Calculated properties

- ordered W0.5Mo0.5S2 (Cm, No. 8): r2SCAN+D3(BJ) lattice constant a 15.35 Å, lattice constant b 3.171 Å, lattice constant c 10.99 Å, density 6.313 g/cm³, mean distance to the nearest neighbour 2.400 Å, β of the conventional cell 126.6 °
- LiCu3N (Pm-3m, No. 221): DFT-r2SCAN magnetic moment 0.00 μB per atom
- HgZn2S2Se (Imm2): DFT-PBEsol shear modulus (Hill average) 25.40 GPa, Young's modulus (Hill average) 67.74 GPa
- Rb2HgPtCl6 (I4/mmm, No. 139): DFT-r2SCAN magnetic moment 0.00 μB per atom
- beta-tin, at 8 GPa: DFT-r2SCAN resistivity times mean free path, ρλ (in the basal plane) 8.005 10⁻¹⁶ Ω m², resistivity times mean free path, ρλ (along c) 8.827 10⁻¹⁶ Ω m²
- lanthanum oxyselenide (La2O2Se) (P-3m1, No. 164), +1% uniaxial strain along [0001]: HSE06@PBE calculated smallest direct gap 3.897 eV
- TaVC2 (R-3m, No. 166), wavelength: 633, thickness: 10: PBEsol, from the optical spectrum plasma energy of the free electrons 5.40 eV
- Ga2Zr4NbN3 (R3m, No. 160): DFT-PBE density 7.08 g/cm³, energy above competing phases 67 meV/atom, cohesive energy 6.46 eV/atom, states at Fermi level 0.35 per eV per atom
- Zr2HS3Cl3 (Cm, No. 8): r2SCAN+rVV10 volume 23.7 Å³ per atom
- ZrSnS2Se2 (Pm), sheet, 2 layers: PBE+D3(BJ) cleavage energy 0.37 J/m²
- silicon carbide (SiC) (R-3m, No. 166): DFT-PBE volume 11.1 Å³ per atom; vs observed: SiC (R3m): volume = 10.33 Å³/atom (diffraction)
- In2GaAlAs4 (P-42m): DFT-PBEsol (remark: doubtful: the gap is so narrow that the bands may be inverted) electron effective mass 0.02 electron masses
- K2MgV4O12 (P213, No. 198): DFT-r2SCAN formation energy -2.59 eV per atom
- EuLuCuSe3 (Cmcm, No. 63): r2SCAN+rVV10 formation energy -1.74 eV per atom
- sodium tellurate (Na2TeO4) (C2/m, No. 12): DFT-r2SCAN formation energy -1.47 eV per atom; vs observed: Na2TeO4 (phase not stated): formation enthalpy = -1270.7 kJ/mol (298 K)
- antifluorite Na2Se (Fm-3m): r2SCAN+rVV10 volume 25.6 Å³ per atom; vs observed: volume = 26.31 Å³/atom (diffraction)
- lithium fluorosulfonate (LiSO3F) (P1, No. 1): DFT-HSE06 calculated band gap 7.64 eV
- SmZn2 (Fd-3m, No. 227): DFT-r2SCAN (remark: 4f moments left out) magnetic moment 0.00 μB per atom
- hcp magnesium: DFT-r2SCAN density of states within about 0.4 eV of the Fermi level 0.356 states/eV per atom, Drude plasma energy (mean over directions) 7.390 eV, Drude plasma energy (in the basal plane) 7.148 eV, Drude plasma energy (along c) 7.850 eV, resistivity times mean free path, ρλ (mean over directions) 10.50 10⁻¹⁶ Ω m², resistivity times mean free path, ρλ (in the basal plane) 10.98 10⁻¹⁶ Ω m²
- Ag5Pb2O6 (P-31m, No. 162): DFT-r2SCAN density 8.80 g/cm³, energy above competing phases -10 meV/atom, cohesive energy 3.42 eV/atom, states at Fermi level 0.10 per eV per atom
- CdZnSeTe (R3m, No. 160): optB88-vdW lowest optical phonon at the zone centre (negative if imaginary) 50.57 cm⁻¹
- Ac3NS3 (R3c): DFT-HSE06 calculated least direct gap 3.32 eV
- Na2TlSb (Fm-3m): DFT-HSE06 calculated band gap 0.79 eV
- LuAcSi (I4/mmm): r2SCAN+rVV10 largest atomic moment 0.18 μB, magnetisation 0.00 T, size of the spin polarisation at Fermi level 0.0 %, lead of parallel spins over the best other order -5 meV per magnetic atom